formula & space group & system & functional & remark & calculated bandgap [eV] & experiment \\
\hline
Sr3CaCd4O8 & Pm & on the lattice of Sr3CaZn4O8 & hybrid DFT (HSE06) & - & 2.09 & - \\
CaAc$_2$VO$_6$ & No. 14 & - & hybrid DFT (HSE06) & - & 2.82 & - \\
BaSr$_7$Mn$_3$Ti$_5$O$_{24}$ & No. 8 & - & r2SCAN+U & - & 0.90 & - \\
Cu2CdSnSe0.417S3.583 & I-42m & random alloy & hybrid DFT (HSE06) & - & 1.04 & - \\
GeSi$_5$N$_8$ & No. 216 & +1.6% uniaxial strain along [111], other dimensions held & hybrid DFT (HSE06) & - & 4.71 & - \\
NbMo5 & Cmmm & - & r2SCAN+SOC & - & 0.00 & - \\
KMnGa$_3$ & No. 221 & - & DFT (r2SCAN) & - & 0.00 & - \\
LiH$_4$PCO$_3$ & No. 14 & +1.2% uniaxial strain along [010] & r2SCAN+D3(BJ)-ATM & - & 6.44 & - \\
BaSrPb$_2$Br$_2$ & No. 166 & 2 + 2 superlattice & DFT (r2SCAN) & - & 0.00 & - \\
CsCuS & Cmcm & -1.2% uniaxial strain along [010] & hybrid DFT (HSE06) & - & 2.70 & - \\
2H-barium nickelate & No. 194 & -1% biaxial strain in the (0001) plane & DFT (PBEsol) & - & 0.96 & - \\
LaAuIn & Pnma & - & DFT (r2SCAN) & - & 0.00 & - \\
K$_2$AgCoH$_6$ & No. 164 & (11-20)-oriented surface, 11.2 Å film & optB88-vdW & - & 1.27 & - \\
Mg$_3$Te$_2$Se & No. 9 & - & hybrid DFT (HSE06) & - & 3.20 & - \\
B3 BeS & - & - & hybrid DFT (HSE06) & - & 4.08 & band gap = 5.5 eV \\
SrLaAlTiO6 & F-43m & - & hybrid DFT (HSE06) & - & 4.46 & - \\
CuTaS$_3$ & No. 11 & - & r2SCAN+rVV10 & - & 0.33 & CuTaS3 (Pnma): band gap = 1.24 eV (photoluminescence) \\
BiNbO$_4$ & No. 36 & +2% biaxial strain in the (001) plane, other dimensions held & AM05 & - & 2.19 & unstrained BiNbO4 (phase not stated): band gap = 2.6 eV \\
ScPSe$_3$S & No. 2 & - & hybrid DFT (HSE06) & - & 2.00 & - \\
SrCo$_2$In$_2$ & No. 139 & - & DFT (r2SCAN) & - & 0.00 & - \\
MgSnF$_6$ & No. 225 & - & hybrid DFT (HSE06) & - & 7.56 & - \\
C$_5$H$_{10}$ErNO$_8$ & No. 4 & - & hybrid DFT (HSE06) & 4f levels left out & 6.44 & - \\
Ba2IrAuGe & P4/nmm & - & hybrid DFT (HSE06) & - & 0.00 & - \\
C$_8$H$_{10}$Br$_2$MnN$_4$O$_2$ & No. 15 & - & hybrid DFT (HSE06) & - & 2.75 & - \\